DFT results

Measurements on PbF2 (Fm-3m) find a linear thermal expansion coefficient of 29 10⁻⁶/K (cubic, single crystal), a Grüneisen parameter of 2.08 (fluorite, thermal expansion data), a heat capacity of 74.28 J/(mol K) (fluorite, 300 K) and a standard entropy of 114.4 J/(mol K) (β, 298.15 K).
Q: What does GGA-PBEsol give for PbF2 (Fm-3m)?
A: The direction-averaged CLTE at 300 K is 25.39 ppm/°C, the macroscopic Grüneisen parameter at 300 K is 2.569, the isobaric heat capacity C_p at T = 300 K is 74.97 J/(mol K) and the entropy at 298.15 K is 110.43 J/(mol K).

Task: estimate the PET-OMAD-S (machine-learned potential) result for Li2HF (C2/m) (remark: doubtful).
Answer: direction-averaged CLTE at 300 K 35.55 ppm/°C, macroscopic Grüneisen parameter at 300 K 1.581, isobaric heat capacity C_p at T = 300 K 69.64 J/(mol K) and entropy at 298.15 K 52.80 J/(mol K)

Task: estimate the PET-OMAD-S (machine-learned potential) result for PdPt3S4 (Fmmm, orthorhombic).
Answer: direction-averaged CLTE at 300 K 8.131 ppm/°C, macroscopic Grüneisen parameter at 300 K 1.412, isobaric heat capacity C_p at T = 300 K 176.64 J/(mol K) and entropy at 298.15 K 236.72 J/(mol K)

Task: estimate the r²SCAN result for Nb6PdAu (Pm-3, cubic).
Answer: direction-averaged CLTE at 300 K 7.152 ppm/°C, macroscopic Grüneisen parameter at 300 K 1.793, isobaric heat capacity C_p at T = 300 K 199.92 J/(mol K) and entropy at 298.15 K 296.40 J/(mol K)

Task: estimate the r²SCAN result for perovskite Ti3AlC.
Answer: direction-averaged CLTE at 300 K 6.339 ppm/°C, macroscopic Grüneisen parameter at 300 K 1.297, isobaric heat capacity C_p at T = 300 K 104.40 J/(mol K) and entropy at 298.15 K 108.25 J/(mol K)

Measurements on V (Im-3m) find a linear thermal expansion coefficient of 8.3 10⁻⁶/K (bcc, 273 to 373 K), a Grüneisen parameter of 1.29, a heat capacity of 25 J/(mol K) (bcc, 298 K) and a standard entropy of 7.05 cal/(mol K) (bcc, 298 K).
Q: What does r²SCAN give for body-centered cubic vanadium (V) (relaxed from bcc)?
A: The direction-averaged CLTE at 300 K is 8.101 ppm/°C, the macroscopic Grüneisen parameter at 300 K is 1.553, the isobaric heat capacity C_p at T = 300 K is 24.65 J/(mol K) and the entropy at 298.15 K is 30.64 J/(mol K).

Task: estimate the PET-OMAD-S (machine-learned potential) result for YTlTeS (C2/m, monoclinic).
Answer: direction-averaged CLTE at 300 K 15.97 ppm/°C, macroscopic Grüneisen parameter at 300 K 1.339, isobaric heat capacity C_p at T = 300 K 98.20 J/(mol K) and entropy at 298.15 K 178.76 J/(mol K)

Task: estimate the PET-OMAD-S (machine-learned potential) result for Co3Al2Ga (P-3m1, trigonal).
Answer: direction-averaged CLTE at 300 K 10.37 ppm/°C, macroscopic Grüneisen parameter at 300 K 1.743, isobaric heat capacity C_p at T = 300 K 134.34 J/(mol K) and entropy at 298.15 K 142.56 J/(mol K)

Experimentally, AlH3 (R-3c) has a heat capacity of 41.16 J/(mol K) (298.15 K, low-temperature calorimetry) and a standard entropy of 30 J/(mol K) (298.15 K, evaluated compilation).
Task: estimate the r²SCAN result for AlH3 (R-3c).
Answer: direction-averaged CLTE at 300 K 8.464 ppm/°C, CTE perpendicular to c at 300 K 11.48 ppm/°C, linear thermal expansion coefficient parallel to the c axis at 300 K 2.440 ppm/°C, macroscopic Grüneisen parameter at 300 K 0.476, isobaric heat capacity C_p at T = 300 K 38.192 J/(mol K) and entropy at 298.15 K 28.140 J/(mol K)

In experiments on CdS (P63mc), the standard entropy is 69 J/(mol K) (298 K). In experiments on CdS (wurtzite, P63mc), the linear thermal expansion coefficient is 4 10⁻⁶/K, the Grüneisen parameter is -0.8 (low-temperature limit, from thermal expansion) and the heat capacity is 48.6 J/(mol K) (single crystal, 298 K).
Task: estimate the GGA-PBEsol result for CdS (Cmc21).
Answer: direction-averaged CLTE at 300 K 3.158 ppm/°C, macroscopic Grüneisen parameter at 300 K 0.375, isobaric heat capacity C_p at T = 300 K 46.36 J/(mol K) and entropy at 298.15 K 73.06 J/(mol K)

As measured, GaN (2H, P63mc) at ambient pressure has a linear thermal expansion coefficient of 5.6 10⁻⁶/K. As measured, GaN (P63mc) at ambient pressure has a heat capacity of 35.2 J/(mol K) and a standard entropy of 36.4 J/(mol K) (at 298 K, by low-temperature heat-capacity calorimetry).
Task: estimate the GGA-PBEsol result for β-gallium nitride (GaN) (P = 12 GPa).
Answer: direction-averaged CLTE at 300 K 2.521 ppm/°C, macroscopic Grüneisen parameter at 300 K 0.687, isobaric heat capacity C_p at T = 300 K 34.10 J/(mol K) and entropy at 298.15 K 31.40 J/(mol K)

Task: estimate the r²SCAN result for GaB3N4 (Cm).
Answer: direction-averaged CLTE at 300 K 3.765 ppm/°C, macroscopic Grüneisen parameter at 300 K 1.269, isobaric heat capacity C_p at T = 300 K 93.20 J/(mol K) and entropy at 298.15 K 56.272 J/(mol K)

Q: What does PET-OMAD-S (machine-learned potential) give for SrCu2Si2 (Fmmm, orthorhombic)?
A: The direction-averaged CLTE at 300 K is 15.15 ppm/°C, the macroscopic Grüneisen parameter at 300 K is 1.724, the isobaric heat capacity C_p at T = 300 K is 117.40 J/(mol K) and the entropy at 298.15 K is 150.80 J/(mol K).

Q: What does r²SCAN give for La3YP4 (Pm-3m)?
A: The direction-averaged CLTE at 300 K is 9.145 ppm/°C, the macroscopic Grüneisen parameter at 300 K is 1.486, the isobaric heat capacity C_p at T = 300 K is 189.52 J/(mol K) and the entropy at 298.15 K is 261.44 J/(mol K).

Task: estimate the r²SCAN result for Y2VAsO8 (I-4m2, tetragonal).
Answer: direction-averaged CLTE at 300 K 3.842 ppm/°C, macroscopic Grüneisen parameter at 300 K 0.691, isobaric heat capacity C_p at T = 300 K 220.7 J/(mol K) and entropy at 298.15 K 223.9 J/(mol K)

Task: estimate the GGA-PBEsol result for Mg2CuAgSb2 (P-4m2, tetragonal).
Answer: direction-averaged CLTE at 300 K 16.15 ppm/°C, macroscopic Grüneisen parameter at 300 K 1.813, isobaric heat capacity C_p at T = 300 K 147.36 J/(mol K) and entropy at 298.15 K 220.20 J/(mol K)

Experimentally, AgGaS2 (I-42d) has a linear thermal expansion coefficient of 3.33 10⁻⁶/K (chalcopyrite, 301 K, average over axes, X-ray powder diffraction), a heat capacity of 97.6 J/(mol K) (292 K) and a standard entropy of 145.1 J/(mol K) (298 K, EMF).
Q: What does PET-OMAD-S (machine-learned potential) give for chalcopyrite AgGaS2 (I-42d)?
A: The direction-averaged CLTE at 300 K is 6.123 ppm/°C, the macroscopic Grüneisen parameter at 300 K is 0.695, the isobaric heat capacity C_p at T = 300 K is 91.40 J/(mol K) and the entropy at 298.15 K is 137.32 J/(mol K).

Task: estimate the PET-OMAD-S (machine-learned potential) result for RuPdAl2 (P4/mmm, tetragonal).
Answer: direction-averaged CLTE at 300 K 9.630 ppm/°C, macroscopic Grüneisen parameter at 300 K 1.909, isobaric heat capacity C_p at T = 300 K 91.00 J/(mol K) and entropy at 298.15 K 103.52 J/(mol K)

Q: What does GGA-PBEsol give for PdAl2 (Fm-3m, cubic)?
A: The direction-averaged CLTE at 300 K is 9.645 ppm/°C, the macroscopic Grüneisen parameter at 300 K is 1.539, the isobaric heat capacity C_p at T = 300 K is 70.02 J/(mol K) and the entropy at 298.15 K is 86.25 J/(mol K).

Experiment gives InN (P63mc) a heat capacity of 41.7 J/(mol K) (298 K). Experiment gives InN (hexagonal, P63mc) a standard entropy of 43.5 J/(mol K) (298 K). Experiment gives InN (wurtzite, P63mc) a linear thermal expansion coefficient of 3.8 10⁻⁶/K (298 K).
Task: estimate the GGA-PBEsol result for InN (F-43m).
Answer: direction-averaged CLTE at 300 K 3.872 ppm/°C, macroscopic Grüneisen parameter at 300 K 0.748, isobaric heat capacity C_p at T = 300 K 39.32 J/(mol K) and entropy at 298.15 K 45.86 J/(mol K)

Task: estimate the PET-OMAD-S (machine-learned potential) result for Ca2MgCd3Sb4 (Cm, monoclinic).
Answer: direction-averaged CLTE at 300 K 17.20 ppm/°C, macroscopic Grüneisen parameter at 300 K 1.517, isobaric heat capacity C_p at T = 300 K 247.5 J/(mol K) and entropy at 298.15 K 433.8 J/(mol K)

Task: estimate the r²SCAN result for NiRhSi4 (P4/mmm).
Answer: direction-averaged CLTE at 300 K 8.407 ppm/°C, macroscopic Grüneisen parameter at 300 K 1.679, isobaric heat capacity C_p at T = 300 K 131.46 J/(mol K) and entropy at 298.15 K 133.92 J/(mol K)

Task: estimate the PET-OMAD-S (machine-learned potential) result for A15 Mo3Ga (Pm-3n, cubic).
Answer: direction-averaged CLTE at 300 K 6.472 ppm/°C, macroscopic Grüneisen parameter at 300 K 1.730, isobaric heat capacity C_p at T = 300 K 93.28 J/(mol K) and entropy at 298.15 K 112.96 J/(mol K)

Q: What does GGA-PBEsol give for MoNb (Fd-3m, cubic)?
A: The direction-averaged CLTE at 300 K is 5.569 ppm/°C, the macroscopic Grüneisen parameter at 300 K is 1.621, the isobaric heat capacity C_p at T = 300 K is 47.66 J/(mol K) and the entropy at 298.15 K is 58.32 J/(mol K).